{"formula": "Ta2Se", "sg": "No. 129", "observed": "Sommerfeld coefficient 12.39 mJ/(mol K²) (from the low-temperature heat capacity, on a polycrystal)", "xc": "PBEsol with the coupling to phonons, with spin-orbit coupling", "electronic specific heat coefficient γ including spin-orbit coupling [mJ/(mol K²)]": 9.24}